{"formula": "PbCaO3", "sg": "#12", "xc": "r2SCAN", "calculated least direct gap [eV]": 1.27}
{"formula": "GeSiO4", "sg": "#3", "case": "-1.5% uniaxial strain along [001]", "xc": "PBEsol", "lowest optical phonon at the zone centre (negative if imaginary) [cm⁻¹]": 62.46, "mean electronic relative permittivity": 2.832, "long-wavelength refractive index (mean over directions)": 1.683}
{"formula": "tetragonal TiCaO3", "sg": "#140", "xc": "PBE", "calculated band gap [eV]": 2.31, "experiment": "TiCaO3 (Pnma): band gap 3.5 eV (powder)"}
{"formula": "MnTi4HfSb2", "sg": "#140", "xc": "r2SCAN", "remark": "the magnetic order is undecided", "largest atomic moment [μB]": 2.67, "magnetisation [T]": 0.04, "size of the spin polarisation at Fermi level [%]": 7, "lead of parallel spins over the best other order [meV per magnetic atom]": 3}
{"formula": "Ni2CaSrO6", "sg": "#156", "xc": "r2SCAN", "density [g/cm³]": 4.86, "cohesive energy [eV/atom]": 4.92}
{"formula": "Ti4CN3", "sg": "#221", "xc": "r2SCAN", "density [g/cm³]": 5.30, "energy above competing phases [meV/atom]": 5, "cohesive energy [eV/atom]": 6.82, "states at Fermi level [per eV per atom]": 0.36}
{"formula": "RuPo2", "sg": "P-31m", "xc": "HSE06", "calculated least direct gap [eV]": 0.62}
{"formula": "Li", "sg": "Fm-3m", "case": "+1.2% biaxial strain in the (110) plane", "xc": "LDA", "volume [Å³/atom]": 18.9, "experiment": "unstrained Li (Fm-3m): volume 21.35 Å³/atom (diffraction)"}
{"formula": "tetragonal WSrO4", "xc": "r2SCAN", "remark": "doubtful: it includes the strain energy of another functional's geometry", "energy of formation [eV/atom]": -2.90, "experiment": "formation enthalpy -1639.7 kJ/mol (tetragonal, 298 K)"}
{"formula": "Ta4Rb2O11", "sg": "#164", "xc": "r2SCAN", "density [g/cm³]": 7.20, "cohesive energy [eV/atom]": 6.71}
{"formula": "PtMgGe", "sg": "#216", "xc": "r2SCAN", "share of sunlight that a flat surface absorbs [%]": 25, "plasmonic quality −ε1/ε2 at 633 nm": 2.56, "reflectance at 633 nm [%]": 83, "transmittance of daylight through a film 10 nm thick [%]": 58, "contrast of the reflectance between polarisations at 633 nm [points]": 0, "ratio of the second-greatest to the greatest of the three principal plasma energies": 1}
{"formula": "alpha-BiB3O6", "sg": "#5", "xc": "HSE06 with spin-orbit coupling", "excess of the least direct gap over the band gap by HSE06 with spin-orbit coupling [eV]": 0.14, "narrowing of HSE06's band gap by spin-orbit coupling [eV]": 0.48}